At the PBEsol+DMFT level, ordered Mo1.5W1.5Ge [R-3] (SL with (m, n) = (2, 2)) shows a linear specific heat coefficient γ of 3.968 mJ/(mol K²). At the PBEsol+DMFT level, Ge2 La1 Ni2 [I4/mmm] shows a linear specific heat coefficient γ of 9.635 mJ/(mol K²). Experiment gives Ge2 La1 Ni2 (I4/mmm) a Sommerfeld coefficient of 12.4 mJ/(mol K²) (from 2.93 to 6.41 K, from the heat capacity, on a polycrystal). At the PBEsol+DMFT level, TaWMoN3 [R3] shows a linear specific heat coefficient γ of 7.638 mJ/(mol K²). According to PBEsol+DMFT, Hf2 Nb1 Te6 [C2/m] has a linear specific heat coefficient γ of 12.339 mJ/(mol K²). According to PBEsol+DMFT, Co7 Ir1 [P4/mmm] has a linear specific heat coefficient γ of 280.88 mJ/(mol K²). At the PBEsol+DMFT level, a (11-20) slab of Au1 Pd2 Si4 [R-3m] (9.7-Å-thick slab) shows a linear specific heat coefficient γ of 5.929 mJ/(mol K²). According to PBEsol+DMFT, Cu3 Nb1 [Pm-3m] has a linear specific heat coefficient γ of 24.756 mJ/(mol K²). According to PBEsol+DMFT, Co1 Ni1 [R-3m] has a linear specific heat coefficient γ of 32.20 mJ/(mol K²).